Simulation summary

crystal; symmetry; case; functional; remark; formation energy [eV/atom]; lab value
La2YScO6; P-6m2; -; MS2; -; -3.40; -
Cu16Ga15BTe16S16; P1; -; r2SCANh; -; -0.51; -
InAl3(BO3)4; R32; -; r2SCAN meta-GGA; -; -2.78; -
Sr4PtAu; P4/mmm; -; DFT-LDA; -; -0.59; -
WO3; P4/nmm; -; DFT-LDA; doubtful: it includes the strain energy of another functional's geometry; -2.50; WO3 (P21/c): formation enthalpy = -201.45 kcal/mol (298 K, yellow form)
La4Ag2CdGa; R-3m; -; PET-OMat-S (machine-learned potential); -; -0.37; -
Bi3GaSe6; P21/m; -; r2SCAN meta-GGA; -; -0.48; -
Hf2CoRhAs2; Pm; -; r2SCAN meta-GGA; -; -0.93; -
BaY2GeN4; Cmcm; -; r2SCAN meta-GGA; -; -1.26; -
LaMnO3; Pm-3m; -; r2SCAN+U; -; -2.96; LaMnO3 (Pnma): formation enthalpy = -1425 kJ/mol (298.15 K, experimental standard enthalpy)
FeCd2Ag; P4/mmm; -; HSE06 hybrid DFT; doubtful; 0.08; -
Nb2Pd9Te; P4/mmm; -; r2SCAN meta-GGA; -; -0.35; -
InSnTe3; P-31m; -; DFT-LDA; -; -0.14; -
Mg3Pd2AuGa3; P-62m; -; r2SCAN meta-GGA; -; -0.51; -
Cr2CuAgSbS6; C2; -; MACE-MPA-0 (machine-learned potential); -; -0.39; -
Sc2RuIrGa4; Amm2; -; r2SCAN meta-GGA; -; -0.67; -
Mg3Cd2ZnS6; P-4m2; -; rev-vdW-DF2; doubtful: it includes the strain energy of another functional's geometry; -1.16; -
C22H24N2O6; P-1; -; r2SCAN+rVV10; -; -0.30; -
RbTmSnCl6; P312; -; r2SCAN+rVV10; -; -2.12; -
Cu2In2SO3; Cm; -; optPBE-vdW; -; -1.02; -
Sr3Cu2Sn4; C2/m; -; r2SCAN meta-GGA; -; -0.54; -
LiAgGa2Se3Te; P1; -; r2SCAN meta-GGA; -; -0.73; -
Sc2BiO; P4/nmm; -; r2SCAN meta-GGA; -; -2.00; -
WRu2Pt; P4/mmm; -; SevenNet-0 (machine-learned potential); -; -0.23; -
Sc2O2Se; Immm; -; DFT (PBEsol); -; -3.02; -
Ac2MnSnS6; P21/c; -; r2SCAN meta-GGA; -; -1.66; -
Mo2Re2O13; Cmc21; -; r2SCAN+U+rVV10; -; -1.71; -
GeSe; I4/m; -; r2SCAN+rVV10; -; -0.11; GeSe (Pnma): formation enthalpy = -50.3 kJ/mol (298.15 K, fluorine combustion calorimetry)
Zr2Ir3In2; R3m; -; r2SCAN meta-GGA; -; -0.74; -
Cr0.5V0.5; Im-3m; random alloy; r2SCAN meta-GGA; -; 0.04; -
Sc2AsPO6; R3m; -; MS-B86bl; -; -2.40; -
Ce2PdRh5B2; I4/mmm; -; MACE-MPA-0 (machine-learned potential); -; -0.75; -